DFT results

Formula & Space group & Case & Method & Remark & Result & experiment \\
\hline
O₈Th₃Y & C2/m & - & r2SCAN meta-GGA & - & spontaneous magnetization 0.068 T & - \\
NdS₂Tl & R3̄m & Nd(Tl) center, Δμ at the growth limit of lowest defect ΔH_f & r2SCAN+rVV10 with HSE06 band edges & further charges may be stable & E_f(q = +2, E_F = E_VBM) -0.77 eV; E_f(q = +1, E_F = E_VBM) 1.29 eV; E_f(q = 0, E_F = E_VBM) 3.43 eV & - \\
Sc6SiC & P2/m & - & r2SCAN meta-GGA & - & ΔE_f -0.24 eV/atom & - \\
Nb₄RuS₈ & P6₃/mmc & - & r2SCAN meta-GGA & - & mean atoms-in-molecules (AIM) basin volume for Ru 14.0 Å^3; mean atoms-in-molecules (AIM) basin volume for Nb 13.0 Å^3; mean atoms-in-molecules (AIM) basin volume for S 20.6 Å^3 & - \\
Al₃SSe₂ & P3m1 & - & PET-OMat-S+D3(BJ) (machine-learned potential) & without LO-TO splitting & maximum zone-center phonon frequency (no LO-TO splitting) 466 cm-1 & - \\
MgRh₂Zn₆ & C2/m & - & r2SCAN meta-GGA & - & shortest Zn–Zn distance 2.58 angstrom; Rh–Zn nearest-neighbor distance 2.62 angstrom; Mg–Rh nearest-neighbor distance 2.65 angstrom & - \\
PSb₃Y₄ & Cmmm & - & HSE06 hybrid DFT & - & density of states within about 0.2 eV of the Fermi energy 0.084 states/eV per atom & - \\
CrFeRh & P-6m2 & - & r2SCAN meta-GGA & - & theoretical band gap 0.00 eV & - \\
FeMn₂MoO₆ & P1 & - & r2SCAN+U & - & maximum local moment m_max 4.07 μ_B; spontaneous magnetization 0.63 T & FeMn2MoO6 (R3): ordered moment 3.8 μB (for Mn, 10 K, powder neutron diffraction) \\
TaNb2Se6H3 & Cm & - & HSE06+D3(BJ) & - & theoretical minimum vertical band gap 2.185 eV & - \\
HgMgTe₄Zn₂ & Pm & - & PET-OMat-S (machine-learned potential) & without LO-TO splitting & maximum zone-center phonon frequency (no LO-TO splitting) 252 cm-1 & - \\
AgCaH₆Rh & F4̄3m & uniaxial [001] strain of +0.75% & HSE06+BSE & - & 589 nm refractive index with excitonic contributions included 2.474 & - \\
CaHf₄O₁₂Sr₃ & Pm & N(O) center, 2c site (0.71, 0.29, 0.69) & r2SCAN with HSE06 band edges & further charges may be stable & unpaired electron count at charge +3 2; unpaired electron count at charge +2 1; unpaired electron count at charge 0 1; unpaired electron count at charge -1 0.00 & - \\
Cs₂PdSe₂ & Immm & - & r2SCAN meta-GGA & - & min. optical phonon freq. at Γ (imag. as negative) 41.62 cm-1; relative permittivity ε_r (electronic contribution, averaged over directions) 5.800; n_∞ (orientational average) 2.408 & - \\
As₃Bi & Pmm2 & - & r2SCAN+rVV10 & - & N_6s(E_F) of Bi in states/(eV·Bi atom) 0.016; N_6p(E_F) of Bi in states/(eV·Bi atom) 0.034; N_4s(E_F) of As in states/(eV·As atom) 0.012; N_4p(E_F) of As in states/(eV·As atom) 0.084 & - \\
Cs2NaCmI6 & Fm-3m & - & HSE06 hybrid DFT & - & theoretical smallest valence-to-conduction band separation at the same k-point 4.15 eV; theoretical band gap with SOC 3.73 eV & - \\